First-principles data

compound, space group, experiment, method, result
In₄Ga₂Al₂Sb₅As₃, Pm, -, DFT (LDA), theoretical density 5.397 g/cc; mean distance to the closest neighbouring atom 2.589 angstrom; cell length a 7.482 angstrom; lattice constant b 4.321 angstrom; unit cell dimension c 14.36 angstrom; angle between the a and c axes of the conventional cell 100.0 °
Tl₂O, R3̄m, density = 10.36 g/cm³ (rhombohedral), rev-vdW-DF2, theoretical density 9.94 g/cc; energy above the lowest-energy combination of other phases -85 meV atom⁻¹
CuS, F4̄3m, "CuS (P63/mmc): cohesive energy = 670.2 kJ/mol (298 K); CuS (covellite, P63/mmc): density = 4.6 g/cm³", DFT (r2SCAN), theoretical density 4.61 g/cc; energy above the lowest-energy combination of other phases 15 meV atom⁻¹; cohesive energy of the solid 3.69 eV/atom; Fermi-level density of states 0.83 per eV per atom
Na₃Co₂SiO₆, C2/m, -, DFT (r2SCAN), theoretical density 4.61 g/cc; cohesive energy of the solid 4.73 eV/atom
K₂AuAsS₄, P2₁/m, -, r2SCAN+rVV10, theoretical density 3.79 g/cc; energy above the lowest-energy combination of other phases -8 meV atom⁻¹; cohesive energy of the solid 3.38 eV/atom
AsHF6, P-1, -, r2SCAN+D4, theoretical density 3.30 g/cc
Cs₂PtGe, Cmcm, -, r2SCAN+rVV10, theoretical density 4.53 g/cc; cohesive energy of the solid 3.26 eV/atom; Fermi-level density of states 0.56 per eV per atom
BaAg2SnS4, I222, "density = 4.99 g/cm³ (orthorhombic, single crystal, X-ray density)", r2SCAN+rVV10, theoretical density 5.03 g/cc; energy above the lowest-energy combination of other phases -30 meV atom⁻¹; cohesive energy of the solid 3.97 eV/atom
Rb₂LiInBr₆, Fm3̄m, -, r2SCAN+rVV10, theoretical density 4.19 g/cc; energy above the lowest-energy combination of other phases 13 meV atom⁻¹; cohesive energy of the solid 3.05 eV/atom
La₃CO₂I₃, C2/m, -, r2SCAN+rVV10, theoretical density 5.84 g/cc; cohesive energy of the solid 5.76 eV/atom
K2CuPdF6, I4/mmm, -, DFT (r2SCAN), theoretical density 4.21 g/cc; energy above the lowest-energy combination of other phases 7 meV atom⁻¹; cohesive energy of the solid 3.74 eV/atom
Hg₃S₂F₂, I2₁3, "density = 8.64 g/cm³ (powder, pycnometry)", DFT (r2SCAN), theoretical density 8.53 g/cc; energy above the lowest-energy combination of other phases -52 meV atom⁻¹; cohesive energy of the solid 2.19 eV/atom
Heusler Ni₂CuSn, -, a = 5.932 Å (diffraction), DFT (PBE), theoretical density 9.252 g/cc; mean distance to the closest neighbouring atom 2.595 angstrom; cell length a 5.992 angstrom; mean bond length between the Cu site and its 8 nearest neighbours 2.595 angstrom
NiHfF₆, R3̄, -, r2SCAN+U, theoretical density 5.15 g/cc; energy above the lowest-energy combination of other phases 13 meV atom⁻¹
CaCdSn, P6̄2m, -, DFT (r2SCAN), theoretical density 5.67 g/cc; energy above the lowest-energy combination of other phases 14 meV atom⁻¹; cohesive energy of the solid 2.72 eV/atom; Fermi-level density of states 0.11 per eV per atom
Bi₂InGaO₆, Pm, -, r2SCAN+rVV10, theoretical density 8.13 g/cc; energy above the lowest-energy combination of other phases 51 meV atom⁻¹; cohesive energy of the solid 4.39 eV/atom